Simulation summary

compound  symmetry  system  functional  remark  result  lab value
orthorhombic HfMnP  Pnma  -  DFT (r2SCAN)  -  net magnetization 0.7 μB per atom  saturation moment per atom 0.6667 μB (orthorhombic TiNiSi-type, 2 K, magnetometry)
Cs2LiCr(CN)6  P21/c  -  DFT (r2SCAN)  -  calculated bandgap energy 2.9 eV  -
tetragonal Fe3Pd12Au  P4/mmm  -  DFT (r2SCAN)  -  formation energy per atom -0.1 eV per atom  -
tetragonal CaCoN  P42/mmc  -  r2SCAN + SOC  -  magnetocrystalline anisotropy energy per unit volume 0.87 MJ/m³; magnetocrystalline energy 0.24 meV per magnetic atom  -
YbZrAs2  R-3m  -  DFT (r2SCAN)  -  ytterbium 5d occupation number per atom 2.0; ytterbium 4f occupation number per atom 13.7; occupied Yb 4f band centre relative to EF -0.30 eV; zirconium 4d occupation number per atom 2.8; arsenic 4s occupation number per atom 1.4; occupied As 4s band centre relative to EF -10.95 eV  -
tetragonal MgCdGe2As4  I-4  cadmium monovacancy (VCd), at the chemical potential limit most favorable to the defect  r2SCAN+rVV10 with HSE06 band edges  further charges may be stable  midgap formation energy 1.57 eV  -
crystalline Mo3TiN4/a-Al2O3 stack, with 7 O/nm² at the interface  -  -  DFT (r2SCAN)  a learned potential made the glass  metal work function after separation from the dielectric 5.934 eV  -
tetragonal Ni2CuAl  I4/mmm  (001) biaxial strain, ε = +0.5%  DFT (LDA)  -  DOS within ~0.2 eV of EF 0.306 states/eV per atom; average Fermi velocity 7.068 10⁵ m/s; E_strained − E_unstrained 0.178 meV per atom; mean biaxial stress (tension positive) 0.705 GPa  -
hexagonal WMoSe3S  P-6m2  -  r2SCAN + SOC  The undoped crystal's own electrons and holes change the coefficient by 10 μV/K or more up to 10¹⁸ per cm³ at 600 K and up to 10¹⁹ at 900 K, and the second set's often at heavier doping and lower temperature too. Those values, of which some even have their sign reversed, hang on the gap, and on giving electrons and holes the same relaxation time. r2SCAN usually makes a gap too narrow. HSE06 gives these bands a gap of 0.79 eV  intrinsic a-axis conductivity per unit relaxation time (σa/τ) at T = 300 K 3.8e-05 ×10¹⁸ per Ω m s; intrinsic a-axis conductivity per unit relaxation time (σa/τ) at T = 600 K 0.025 ×10¹⁸ per Ω m s; intrinsic a-axis conductivity per unit relaxation time (σa/τ) at T = 900 K 0.27 ×10¹⁸ per Ω m s  -
TiRhAu4  Cm  -  DFT (r2SCAN)  -  cell volume per atom 17 Å3/atom  -
monoclinic Cu2InGaTe2Se2  C2  magnesium substitutional on indium (MgIn)  r2SCAN+rVV10 with HSE06 band edges  -  ε(0/−) − Ev 0.03 eV; Ec − ε(0/−) 0.94 eV  -
rhombohedral La3Pt8Zn  R3m  -  DFT (r2SCAN)  -  formation energy per atom -1.0 eV per atom  -
InZrN2  R-3m  -  MS-B86bl  doubtful: it includes the strain energy of another functional's geometry  total energy with respect to the P4/mmm-ordered phase 40.20 meV per atom  -
SrCa14Mg  P4/mmm  -  DFT (r2SCAN)  -  cell volume per atom 42 Å3/atom  -
orthorhombic Ba2Sr6MnTi7O24  Cmm2  -  hybrid DFT (HSE06)  -  calculated bandgap energy 3.2 eV  -
rhombohedral Cs6OCl4  R-3c  -  hybrid DFT (HSE06)  -  calculated direct band gap 3.24 eV; ρ_calc 3.60 g/cm^3; energy above the convex hull of competing phases -8 meV per atom  -
triclinic YCuW2O8  P-1  -  SCAN+rVV10  -  calculated minimum direct band gap 1.587 eV  -
melt-quenched amorphous Si0.59Sc0.24Al0.17O1.795  -  -  DFT (r2SCAN)  a learned potential made the glass  formation energy per atom -3.107 eV per atom  -
orthorhombic WMoSe4  Cmm2  -  r2SCAN+rVV10  has imaginary modes  most imaginary phonon frequency -16 1/cm; highest lattice vibrational frequency 344 1/cm; highest zone-centre LO frequency 343 1/cm  -
rhombohedral NaTl2F7  R-3m  -  DFT (r2SCAN)  -  calculated direct band gap 2.77 eV; bandgap calculated with spin–orbit coupling (SOC) 2.41 eV  -
Chevrel phase LiMo6S8  -  -  DFT (r2SCAN)  -  magnitude of e²qQ/h at the Mo site 1.43 MHz; maximum molybdenum nuclear quadrupole resonance (NQR) frequency 0.396 MHz  -
alpha-arsenic telluride  C2/m  -  r2SCAN+rVV10  -  average second-order on-site IFC of As atoms 85 N/m; average second-order on-site IFC of Te atoms 81 N/m  -
tetragonal Mg4Hg11CrS16 (1 0 1) surface  I-42m  -  r2SCAN+rVV10  -  specific surface energy 0.5 J/m^2  -
dreyerite (bismuth vanadate)  -  molybdenum substitutional on vanadium (Mo_V)  r2SCAN with HSE06 band edges  further charges may be stable  ZPL (h⁺ capture at q = 0) 3.06 eV; dFC (hole capture, initial charge state 0) 1.02 eV; ⟨ħω⟩ (h⁺ capture, initial q = 0) 86 meV; HR factor S, lower limit (h⁺ capture, charge state 0) 11.8; ΔEb (classical, nonradiative hole capture, q = 0) 1.02 eV; PL peak position for radiative hole capture by the 0 charge state 2.04 eV  -